Simulation summary

With PBEsol+DMFT, we obtain for V6TeSe (Pm-3) an electronic specific heat coefficient of 16.272 mJ/(mol K²).
Calculations on Li2Ga2GeS6 (Fdd2, no. 43) with r²SCAN yield a molar heat capacity at constant volume at 50 K of 60 J/(mol K), a molar heat capacity at constant volume at 100 K of 135 J/(mol K), a molar heat capacity at constant volume at 200 K of 214 J/(mol K), a molar heat capacity at constant volume at 298 K of 243 J/(mol K), a molar heat capacity at constant volume at 600 K of 266 J/(mol K) and a molar heat capacity at constant volume at 1000 K of 272 J/(mol K).
Calculations on amorphous SiO2-B2O3-Al2O3 (molar ratio 78.8:15.8:5.5) with r²SCAN+rVV10 (remark: a learned potential made the glass) yield a vibrational entropy S_vib at 300 K of 1.68 k_B per atom and a ZPE of 110 meV per atom.
Calculations on B2 MgAu with r²SCAN yield an E_above_hull of 0.0 meV per atom, a cohesive energy (E_coh) of 3.18 eV/atom, a D(EF) of 0.27 per eV per atom, a band-structure Sommerfeld coefficient γ_band of 1.26 mJ/(mol K²), a density of 10.5 g/cm3 and a formation energy with SOC of -0.618 eV/atom.
With r²SCAN+rVV10, quasi-harmonic to first order, at constant pressure, with the electrons' part, if any, we obtain for CuZn10Mn13Te24 (C222, no. 21) a r2SCAN-calculated heat capacity Cp at 300 K of 1162 J/(mol K).
Calculations on Sr2(O2)F2 (C2/m, no. 12) with r²SCAN, harmonic yield an edge wavenumber ratio ν_high/ν_low for the first gap in the r2SCAN lattice vibration spectrum (1 in the absence of a gap) of 2.15, a zero-point energy (r2SCAN) of 46.7 meV per atom and a lattice vibrational entropy (r2SCAN, T = 298 K) of 157.2 J/(mol K).
Calculations on CoNi5 (P2/m, no. 10) with PBEsol+DMFT yield an electronic specific heat coefficient of 150.66 mJ/(mol K²).
With r²SCAN, we obtain for VMn5Co6 (Cmmm, no. 65) an E_above_hull of 3 meV per atom, a cohesive energy (E_coh) of 4.29 eV/atom, a D(EF) of 0.44 per eV per atom, a band-structure Sommerfeld coefficient γ_band of 12.5 mJ/(mol K²) and a density of 8.03 g/cm3.
Calculations on Sr2Pt2Bi3 (C2/m, no. 12) with r²SCAN+rVV10 yield an E_above_hull of 127 meV per atom, a cohesive energy (E_coh) of 4.03 eV/atom, a D(EF) of 0.56 per eV per atom, a band-structure Sommerfeld coefficient γ_band of 9.24 mJ/(mol K²), a density of 10.46 g/cm3 and a formation energy with SOC of -0.576 eV/atom.
With r²SCAN+rVV10, we obtain for La6P3TeSe2 (C2/m, no. 12) an E_above_hull of 11 meV per atom, a cohesive energy (E_coh) of 5.71 eV/atom, a D(EF) of 0.40 per eV per atom, a band-structure Sommerfeld coefficient γ_band of 11.4 mJ/(mol K²), a density of 5.83 g/cm3 and a formation energy with SOC of -2.045 eV/atom.
With r²SCAN, we obtain for SmBi2O4Br (P4/mmm) a molar heat capacity at constant volume at 50 K of 53.6 J/(mol K), a molar heat capacity at constant volume at 100 K of 97.6 J/(mol K), a molar heat capacity at constant volume at 200 K of 148.8 J/(mol K), a molar heat capacity at constant volume at 298 K of 172.0 J/(mol K), a molar heat capacity at constant volume at 600 K of 192.0 J/(mol K) and a molar heat capacity at constant volume at 1000 K of 196.8 J/(mol K).
Calculations on Pd8PtGe2 (C2/m) with r²SCAN yield an E_above_hull of 35 meV per atom, a cohesive energy (E_coh) of 4.50 eV/atom, a D(EF) of 0.53 per eV per atom, a band-structure Sommerfeld coefficient γ_band of 13.8 mJ/(mol K²), a density of 11.98 g/cm3 and a formation energy with SOC of -0.294 eV/atom.
With r²SCAN, we obtain for Pu2HCl3 (C2/m, no. 12) a cohesive energy (E_coh) of 3.96 eV/atom, a D(EF) of 0.61 per eV per atom, a band-structure Sommerfeld coefficient γ_band of 8.58 mJ/(mol K²), a density of 6.75 g/cm3 and a formation energy with SOC of -1.768 eV/atom.
With PBEsol+DMFT, we obtain for VW4Ge3 (I4/mcm, no. 140) ((001) biaxial strain, ε = -0.75%) an electronic specific heat coefficient of 10.824 mJ/(mol K²).
Calculations on Os11IrSi12 (P3, no. 143) with r²SCAN, quasi-harmonic to first order, at constant pressure, with the electrons' part, if any yield a r2SCAN-calculated heat capacity Cp at 300 K of 526 J/(mol K).
With r²SCAN, we obtain for Cr2Pd9Zn (P4/mmm, no. 123) an E_above_hull of 11 meV per atom, a cohesive energy (E_coh) of 4.00 eV/atom, a D(EF) of 1.18 per eV per atom, a band-structure Sommerfeld coefficient γ_band of 33.5 mJ/(mol K²) and a density of 10.64 g/cm3.
With r²SCAN+rVV10, harmonic, at constant volume, we obtain for YVO4 (I41/amd) an isochoric heat capacity at 298 K from r2SCAN harmonic lattice dynamics of 110.4 J/(mol K). Experiment gives it a heat capacity of 115 J/(mol K) (zircon, 298 K).
Calculations on hexagonal MnPtGa (P6_3/mmc, no. 194) with r²SCAN yield an E_above_hull of 0.0 meV per atom, a cohesive energy (E_coh) of 4.57 eV/atom, a D(EF) of 0.30 per eV per atom, a band-structure Sommerfeld coefficient γ_band of 2.10 mJ/(mol K²), a density of 11.74 g/cm3 and a formation energy with SOC of -0.637 eV/atom.
With r²SCAN+rVV10, we obtain for Ag2AuAsSe4 (I-4, no. 82) an E_above_hull of 124 meV per atom, a cohesive energy (E_coh) of 3.01 eV/atom, a D(EF) of 0.015 per eV per atom, a band-structure Sommerfeld coefficient γ_band of 0.32 mJ/(mol K²), a density of 6.54 g/cm3 and a formation energy with SOC of 0.001 eV/atom.
With r²SCAN, we obtain for BaSrGe3 (Cmcm, no. 63) an E_above_hull of 53 meV per atom, a cohesive energy (E_coh) of 3.71 eV/atom, a D(EF) of 0.56 per eV per atom, a band-structure Sommerfeld coefficient γ_band of 6.55 mJ/(mol K²) and a density of 5.12 g/cm3.
Calculations on a slab cut parallel to the (110) plane of VRu (roughly 13 angstroms thick) with PBEsol+DMFT yield an electronic specific heat coefficient of 8.944 mJ/(mol K²).
With PBEsol+DMFT, we obtain for AgCu2Cl4 (P-42m, no. 111) (P = 4 GPa) an electronic specific heat coefficient of 32.032 mJ/(mol K²).
With PBEsol+DMFT, we obtain for Rh2CoPtAl4 (R-3m) (-1% biaxial strain in the (0001) plane) an electronic specific heat coefficient of 27.896 mJ/(mol K²).
Calculations on columbite-type zinc metavanadate (ZnV2O6) with r²SCAN+U, harmonic yield an upper limit over lower limit of the lowest-frequency gap in the r2SCAN+U phonon spectrum (set to 1 without a gap) of 1, a r2SCAN+U ZPE of 74.5 meV per atom and a S_vib (298 K, r2SCAN+U) of 152.1 J/(mol K).
Calculations on TiNiAl (Amm2, no. 38) with r²SCAN yield an E_above_hull of 52 meV per atom, a cohesive energy (E_coh) of 4.83 eV/atom, a D(EF) of 0.65 per eV per atom, a band-structure Sommerfeld coefficient γ_band of 4.59 mJ/(mol K²) and a density of 5.34 g/cm3.
Calculations on NiRh6Zn (C2/m, no. 12) with r²SCAN yield an E_above_hull of 22 meV per atom, a cohesive energy (E_coh) of 4.93 eV/atom, a D(EF) of 0.86 per eV per atom, a band-structure Sommerfeld coefficient γ_band of 16.24 mJ/(mol K²) and a density of 11.55 g/cm3.
With r²SCAN, we obtain for Zn2GeO4 (zinc orthogermanate) (P4_122, no. 91) a molar heat capacity at constant volume at 50 K of 16.1 J/(mol K), a molar heat capacity at constant volume at 100 K of 50.4 J/(mol K), a molar heat capacity at constant volume at 200 K of 102.9 J/(mol K), a molar heat capacity at constant volume at 298 K of 131.6 J/(mol K), a molar heat capacity at constant volume at 600 K of 161.7 J/(mol K) and a molar heat capacity at constant volume at 1000 K of 169.4 J/(mol K). As measured, Zn2GeO4 (R-3) has a heat capacity of 131.9 J/(mol K) (298.15 K, calorimetry).
With PBEsol+DMFT, we obtain for the (001) surface of FeAs4 (C2/m) (4.6 Å film) an electronic specific heat coefficient of 15.860 mJ/(mol K²).
With r²SCAN+rVV10, we obtain for Y4GeSb2Te (P2/m, no. 10) an E_above_hull of 33 meV per atom, a cohesive energy (E_coh) of 5.08 eV/atom, a D(EF) of 0.15 per eV per atom, a band-structure Sommerfeld coefficient γ_band of 2.80 mJ/(mol K²), a density of 5.84 g/cm3 and a formation energy with SOC of -1.384 eV/atom.
With PBEsol+DMFT, we obtain for VSn3S3Se5 (Pm, no. 6) an electronic specific heat coefficient of 23.68 mJ/(mol K²).
With r²SCAN, we obtain for LaNiSn3 (Pmn2_1, no. 31) an E_above_hull of 40 meV per atom, a cohesive energy (E_coh) of 4.22 eV/atom, a D(EF) of 0.29 per eV per atom, a band-structure Sommerfeld coefficient γ_band of 3.45 mJ/(mol K²), a density of 7.58 g/cm3 and a formation energy with SOC of -0.546 eV/atom.
With r²SCAN, we obtain for Bi2W2O9 (Pbcn) a molar heat capacity at constant volume at 50 K of 55 J/(mol K), a molar heat capacity at constant volume at 100 K of 118 J/(mol K), a molar heat capacity at constant volume at 200 K of 204 J/(mol K), a molar heat capacity at constant volume at 298 K of 250 J/(mol K), a molar heat capacity at constant volume at 600 K of 299 J/(mol K) and a molar heat capacity at constant volume at 1000 K of 315 J/(mol K).